Q: What does PBEsol give for cubic LaIn₃ in Pm3̄m, cubic?
A: The lowest zone-centre optic mode frequency (negative when imaginary) is 74.27 cm⁻¹, the λep is 0.484 and the electronic mean free path at T = 300 K is 8.287 nm.
As measured, LaIn3 (Pm-3m) has an electron–phonon coupling constant of 0.44 (by McMillan's formula, from Tc and heat capacity).

Q: What does PBE give for tetragonal ordered AlSb₀.₂₅As₀.₇₅ in I4̄2m, tetragonal?
A: The lowest zone-centre optic mode frequency (negative when imaginary) is 87.80 cm⁻¹.

Q: What does PBEsol give for Ti2Pt2GeSi in P-4m2?
A: The lowest zone-centre optic mode frequency (negative when imaginary) is 113.1 cm⁻¹.

Q: What does PBEsol give for rutile OsO₂?
A: The lowest zone-centre optic mode frequency (negative when imaginary) is 153.5 cm⁻¹, the ab-plane electron-phonon resistivity at 300 K is 29.17 μΩ-cm, the c-axis ρe-ph at 300 K is 33.77 μΩ-cm, the λep is 0.526 and the electronic mean free path at T = 300 K is 6.641 nm.
Experiment gives it a resistivity of 30.7 μΩ cm (295 K) and a resistivity of 60 μΩ cm (300 K).